With DFT (r2SCAN), we obtain for Cu2(CH4N2S)(CN)2 in No. 4 a B/G of 2.39, a longitudinal sound velocity v_L of 3.67 km s⁻¹, a shear wave velocity of 1.90 km s⁻¹, a mean sound speed of 2.13 km s⁻¹, a Debye characteristic temperature of 276 K and a theoretical minimum κ_L of 0.79 W/(m K). With DFT (r2SCAN), we obtain for Nb2FePd in P4/mmm an unscreened Drude plasma energy of 5.20 eV, a minimum unscreened plasma energy over polarizations of 4.35 eV, a lowest plasmon excitation energy of 12.11 eV, a plasmonic figure of merit −ε′/ε″ at 633 nm of 0.21, a solar absorptivity of the opaque material of 35 % and a daylight transmittance of a 10 nm film of 19 %. With PET-OMat-S (machine-learned potential), we obtain for MgPt2 in Pnma (remark: without LO-TO splitting) a top zone-centre optical mode of 294 cm^-1. With DFT (LDA), we obtain for B27 FeB a cell volume per atom of 7.5 Å^3/atom. As measured, it has a volume of 8.23 Å³/atom (300 K, diffraction). With r2SCAN + SOC, we obtain for electrons in the conduction band of Rh2O3(II)-type Ga2O3 a thermoelectric power (TEP) at 600 K with doping of 1e+18 per cubic centimetre of -400 μV/K, a thermoelectric power (TEP) at 600 K with doping of 1e+19 per cubic centimetre of -210 μV/K and a thermoelectric power (TEP) at 600 K with doping of 1e+20 per cubic centimetre of -69 μV/K. With DFT (r2SCAN), we obtain for NbFe2Ni8 in No. 12 a 44 component of the elastic stiffness tensor in Voigt notation of 126 GPa, a 55 component of the elastic stiffness tensor in Voigt notation of 56.8 GPa, a 66 component of the elastic stiffness tensor in Voigt notation of 125 GPa, a 15 component of the elastic stiffness tensor in Voigt notation of -20.4 GPa, a 25 component of the elastic stiffness tensor in Voigt notation of 2.3 GPa and a 35 component of the elastic stiffness tensor in Voigt notation of 18.9 GPa. With PBE0, we obtain for a Ge atom occupying an Al lattice site neighboring a Zr atom occupying an Al lattice site (GeAl–ZrAl) in α-Al2O3 a transition level ε(+2/0) measured from the VBM of 5.06 eV, a transition level ε(0/-1) measured from the VBM of 7.10 eV and a transition level ε(-1/-2) measured from the VBM of 7.31 eV. Calculations on KMnSnCl5 in No. 15 with r2SCAN+U+rVV10 yield a mean Bader atomic volume of potassium of 22.8 Å3, a mean Bader atomic volume of manganese of 14.3 Å3, a mean Bader atomic volume of tin of 22.4 Å3 and a mean Bader atomic volume of chlorine of 35.7 Å3. Calculations on Si substituting for In in InTe in Fm-3m (1 in 16) with DFT-PBEsol yield a substitution energy E_sub of 1.09 eV. With DFT (r2SCAN), we obtain for NbVMn in No. 74 a V_zz(Nb) of 2.40 ×10²¹ V/m², an asymmetry parameter η of the Nb EFG tensor of 0.39, a Nb quadrupolar coupling constant C_Q (absolute value) of 18.6 MHz, a highest NQR transition frequency for Nb of 3.06 MHz, a V_zz(V) of 1.43 ×10²¹ V/m² and an asymmetry parameter η of the V EFG tensor of 0.31. With hybrid DFT (HSE06), we obtain for R-phase BiFeO3 a formation energy from the elements of -1.42 eV/atom. With MACE-MPA-0 (machine-learned potential), we obtain for AlB2P2As in Imm2 a cell volume per atom of 15.0 Å^3/atom. With DFT (r2SCAN), we obtain for K3Mg(CO3)(PO4) in No. 59 an electron DOS effective mass of 0.60 m₀, an effective density of states at the conduction band edge at 300 K of 1.2e+19 per cm³, a splitting between the lowest and second-lowest conduction bands of 0.91 eV, a m_h* of 7.5 m₀, a m_h* (DOS) of 9.7 m₀ and an effective DOS N_v (T = 300 K) of 7.6e+20 per cm³. With hybrid DFT (HSE06), we obtain for SrMgCuSi2 in No. 119 a lowest Γ-point phonon frequency excluding acoustic modes (imaginary reported as negative) of 110.4 cm^-1. With r2SCAN+U, we obtain for Li3TiV2O6 in No. 2 a cell volume per atom of 9.0 Å^3/atom. Calculations on Mg3Ni4Ga2 in No. 12 with DFT (r2SCAN) yield a small-sphere absorption in water over the 400–700 nm range of 22 μm²/μm³ and a small-sphere absorption in water over the 700–1350 nm range of 5.8 μm²/μm³. With DFT-PBEsol, we obtain for Y3Sc2Al2N7 in No. 139 a lowest Γ-point phonon frequency excluding acoustic modes (imaginary reported as negative) of -261.0 cm^-1. Calculations on a Zr atom occupying a Sc lattice site (ZrSc) in wolframite-type ScTaO4 (in the growth environment that most promotes this defect) with r2SCAN with HSE06 band edges yield a formation energy E_f of the defect with charge +1 for a Fermi level at the top of the valence band of -4.30 eV, a formation energy E_f of the defect with charge 0 for a Fermi level at the top of the valence band of 0.77 eV and a formation energy E_f of the defect with charge -1 for a Fermi level at the top of the valence band of 6.38 eV. With DFT (r2SCAN), we obtain for Pt2CuAl4 in No. 139 a c44 of 61.16 GPa, a ν_H of 0.289, a polycrystalline longitudinal sound velocity of 4.989 km s⁻¹, a polycrystalline transverse sound velocity of 2.717 km s⁻¹ and an elastic-constant Debye temperature T_D of 366.6 K. With DFT (r2SCAN), we obtain for La2Ir4GaAs3 in No. 115 an electron occupation of the 4s subshell per gallium atom of 1.2, a barycentre of the filled part of the Ga 4s band referenced to the Fermi energy of -7.13 eV, an electron occupation of the 4p subshell per gallium atom of 2.0, a barycentre of the filled part of the Ga 4p band referenced to the Fermi energy of -3.63 eV, an electron occupation of the 4s subshell per arsenic atom of 1.5 and a barycentre of the filled part of the As 4s band referenced to the Fermi energy of -12.41 eV. With DFT (r2SCAN), we obtain for Mo3Al2Ge4 in No. 5 a ħω_p of 2.41 eV, an RMS Fermi velocity of 2.51 ×10⁵ m/s, an interconnect figure of merit ρλ of 24.3 ×10⁻¹⁶ Ω m², a lowest free-carrier plasma energy of 2.04 eV, a largest principal plasma frequency of 3.01 eV and a ρ × λ (best axis) of 16.7 ×10⁻¹⁶ Ω m². Calculations on TaW2Mo in No. 6 with EAM (force field) yield an arithmetic mean of the Voigt and Reuss shear moduli of 122.1 GPa, an aggregate Young's modulus Y (VRH) of 317.5 GPa, a ν_H of 0.300, a polycrystalline longitudinal sound velocity of 5.099 km s⁻¹, a polycrystalline transverse sound velocity of 2.726 km s⁻¹ and an elastic-constant Debye temperature T_D of 357.7 K. With DFT (r2SCAN), we obtain for ZrRhAl5 in P4/mmm a shortest Rh–Al distance of 2.50 Å, a minimum Al–Al interatomic distance of 2.73 Å and a shortest Zr–Al distance of 2.90 Å. With DFT (r2SCAN), we obtain for UHf3C4 in No. 166 a cell volume per atom of 13.2 Å^3/atom.